Calculated properties

RbYS2 (space group #166), -2% biaxial strain in the (0001) plane | DFT-PBEsol | elastic modulus C33: 93.63 GPa | elastic modulus C44: 29.71 GPa | strain energy per atom: 6.864 meV atom⁻¹ | average in-plane normal stress (+ tensile, − compressive): -2.093 GPa | Voigt-Reuss-Hill Poisson ratio ν_VRH: 0.255 | polycrystalline longitudinal sound velocity: 4.880 km/s
CaLaN2H (space group #160) | r2SCAN+rVV10 | E_form: -1.2 eV atom⁻¹
Pa3Ge7Si2 (space group Amm2) | DFT-r2SCAN | magnetic moment: 0.0 μB per atom
MgCdSe2 (space group #156) | DFT-PBE | cell length a: 4.321 Å | cell parameter along the c axis: 7.012 Å
Na5LiS6 (space group #38), +2.4% biaxial strain in the (010) plane, other dimensions held | DFT-PBE | calculated band gap: 0.7 eV
RbAgSe (space group #194) | DFT-r2SCAN | magnetic moment: 0.0 μB per atom
CsScBr3 (space group #194) | r2SCAN+rVV10 | cell volume per atom: 32 Å3/atom
Hg2SnSe4 (space group P-42m) | DFT-HSE06 | cell volume per atom: 30 Å3/atom [observed: Hg2SnSe4 (I-4): volume = 27.55 Å³/atom (diffraction)]
Ti2HfCN2 (space group #139) | PET-OMAD-S (machine-learned potential) | cell volume per atom: 10 Å3/atom
Tl2WO4 (space group #164) | DFT-r2SCAN | electron density-of-states effective mass: 3.68 m0 | smallest principal value of the conduction-band effective mass tensor: 0.98 m0 | largest principal value of the conduction-band effective mass tensor: 1.54 m0 | splitting between the lowest and next conduction bands at the conduction band minimum: 0.44 eV | DOS effective mass md* for holes: 6.33 m0 | lowest hole effective mass in any crystal direction: 1.57 m0
Na2Sr2PbO5 (space group #5) | a learned potential, at 300 K with vibrations, on a structure that the potential relaxed and DFT didn't | vibrationally corrected equilibrium volume at room temperature (machine learning interatomic potential): 15.07 Å3/atom
Sc2MgH2 (space group #139) | DFT-r2SCAN | E_form: -0.5 eV atom⁻¹